Simulation summary

r²SCAN gives tetragonal KMnIrP2 [I-4m2, #119] an E above hull of 50 meV atom⁻¹, an E_coh per atom of 4.26 eV atom⁻¹, a N(E_F) of 0.27 per eV per atom, an unrenormalised electronic heat capacity coefficient of 3.15 mJ/(mol K²), a ρ_calc of 5.83 g cm⁻³ and a formation energy with SOC of -0.664 eV atom⁻¹. PBEsol+DMFT predicts that rhombohedral La2CoNiSe6 [R-3, #148] has a linear specific heat coefficient γ of 24.89 mJ/(mol K²). r²SCAN predicts that tetragonal SrCu2Sb2 [P4/nmm, #129] has a constant-volume heat capacity at 50 K of 60.0 J/(mol K), a constant-volume heat capacity at 100 K of 100.0 J/(mol K), a constant-volume heat capacity at 200 K of 117.5 J/(mol K), a constant-volume heat capacity at 298 K of 121.5 J/(mol K), a constant-volume heat capacity at 600 K of 124.0 J/(mol K) and a constant-volume heat capacity at 1000 K of 124.5 J/(mol K). In experiments on SrCu2Sb2 (P4/nmm), the heat capacity is 124 J/(mol K) (300 K, relaxation calorimetry). r²SCAN gives tetragonal Ni4AuZn5 [P4/mmm, #123] an E above hull of 13 meV atom⁻¹, an E_coh per atom of 3.18 eV atom⁻¹, a N(E_F) of 0.32 per eV per atom, an unrenormalised electronic heat capacity coefficient of 7.5 mJ/(mol K²), a ρ_calc of 10.14 g cm⁻³ and a formation energy with SOC of -0.240 eV atom⁻¹. r²SCAN predicts that tetragonal NdRu2Ge2 [I4/mmm, #139] has an E above hull of 0.0 meV atom⁻¹, a N(E_F) of 0.41 per eV per atom, an unrenormalised electronic heat capacity coefficient of 4.85 mJ/(mol K²) and a ρ_calc of 8.93 g cm⁻³. r2SCAN+DMFT at 600 K with a fixed double counting predicts that cubic Ti4Mn3Fe [Im-3m, #229] (double counting: fixed, bands: r2scan, kelvin: 600) has a magnetic-ion PDOS normalized to the total DOS at the poorer DMFT gap edge (0 when the gap is absent or determined by a wide band) of 0.00 % and an electronic heat capacity coefficient by DMFT of 20.0 mJ/(mol K²). r²SCAN predicts that orthorhombic Sr2AgGa5 [Cmcm, #63] has an E above hull of 56 meV atom⁻¹, an E_coh per atom of 3.02 eV atom⁻¹, a N(E_F) of 0.34 per eV per atom, an unrenormalised electronic heat capacity coefficient of 6.40 mJ/(mol K²) and a ρ_calc of 5.85 g cm⁻³. r2SCAN+rVV10 gives Y6ZnSb2 [P-62m] an E above hull of 0.0 meV atom⁻¹, an E_coh per atom of 4.47 eV atom⁻¹, a N(E_F) of 0.38 per eV per atom, an unrenormalised electronic heat capacity coefficient of 8.10 mJ/(mol K²), a ρ_calc of 5.62 g cm⁻³ and a formation energy with SOC of -0.764 eV atom⁻¹. PBEsol+DMFT predicts that rhombohedral LaNbP2 [R-3m, #166] (on the lattice of LaHfP2) has a linear specific heat coefficient γ of 4.496 mJ/(mol K²). r²SCAN gives Zr3Ni2RhAl3 [P-62m] an E above hull of 24 meV atom⁻¹, an E_coh per atom of 5.47 eV atom⁻¹, a N(E_F) of 0.57 per eV per atom, an unrenormalised electronic heat capacity coefficient of 12.15 mJ/(mol K²) and a ρ_calc of 6.48 g cm⁻³. PBEsol+DMFT gives tetragonal Ru2CuAl [P4/mmm, #123] a linear specific heat coefficient γ of 9.532 mJ/(mol K²). r²SCAN predicts that trigonal BaNbVO6 [P3, #143] has a phonon entropy at 50 K of 21.6 J/(mol K), a phonon entropy at 100 K of 60.3 J/(mol K), a phonon entropy at 200 K of 134.1 J/(mol K), a phonon entropy at 298 K of 194.4 J/(mol K), a phonon entropy at 600 K of 327.6 J/(mol K) and a phonon entropy at 1000 K of 436.5 J/(mol K). r2SCAN+U predicts that tetragonal CaCe3V4O16 [P-4m2, #115] has an E above hull of 0.0 meV atom⁻¹, a N(E_F) of 0.56 per eV per atom, an unrenormalised electronic heat capacity coefficient of 31.4 mJ/(mol K²) and a ρ_calc of 4.47 g cm⁻³. r²SCAN gives monoclinic La4Rh2In5 [P2/m, #10] an E above hull of 79 meV atom⁻¹, an E_coh per atom of 4.19 eV atom⁻¹, a N(E_F) of 0.59 per eV per atom, an unrenormalised electronic heat capacity coefficient of 15.4 mJ/(mol K²) and a ρ_calc of 7.42 g cm⁻³. r2SCAN+U+rVV10 predicts that CuMn3O8 [R-3m] has an E above hull of 149 meV atom⁻¹, a N(E_F) of 0.15 per eV per atom, an unrenormalised electronic heat capacity coefficient of 4.2 mJ/(mol K²) and a ρ_calc of 4.76 g cm⁻³. r²SCAN gives AuSn2 with Ag on 3 of 8 Au sites and Pb on 8 of 16 Sn sites (remark: it fails the test of stability) a volume change vs. the unreacted elements of 3.70 %, an enthalpy of formation from the elements of -0.0294 eV/atom and a decomposition energy (compound minus competing phases) of 0.067 eV/atom.